Calculated properties

wurtzite ZnSe [P6_3mc] by PBEsol -> mean atomic volume 22.3 Å^3/atom; vs experiment: volume = 22.39 Å³/atom (diffraction)
Y2BeGe2 [P4/mbm] by r2SCAN -> mean atomic volume 20.2 Å^3/atom
Be3Te2Se [Cmc2_1] by HSE06 -> mean atomic volume 20.5 Å^3/atom
β-tin Si [I41/amd] by PW91 -> mean atomic volume 15.5 Å^3/atom; vs experiment: Si (Fd-3m): volume = 20.02 Å³/atom (300 K, diffraction)
B4 ZnO, (0001) plane strained biaxially by +1% by r2SCAN -> mean atomic volume 12.0 Å^3/atom; vs experiment: unstrained ZnO (P63mc): volume = 11.90 Å³/atom (293 K, diffraction)
ScW2Rh [P4mm] by r2SCAN -> mean atomic volume 16.4 Å^3/atom
YAuSn [P6_3mc] by r2SCAN -> mean atomic volume 23.5 Å^3/atom; vs experiment: volume = 22.87 Å³/atom (diffraction)
GeSi4C5 [Cm] by PBEsol -> mean atomic volume 10.8 Å^3/atom
CdZnS2 [P63mc] by PET-OMat-S (machine-learned potential) -> mean atomic volume 23.1 Å^3/atom
LiPbF3 [R3c] by r2SCAN -> mean atomic volume 12.3 Å^3/atom
HfTiCN [P3m1] by r2SCAN -> mean atomic volume 11.0 Å^3/atom
InBP2 [R3m] by PBEsol -> mean atomic volume 17.9 Å^3/atom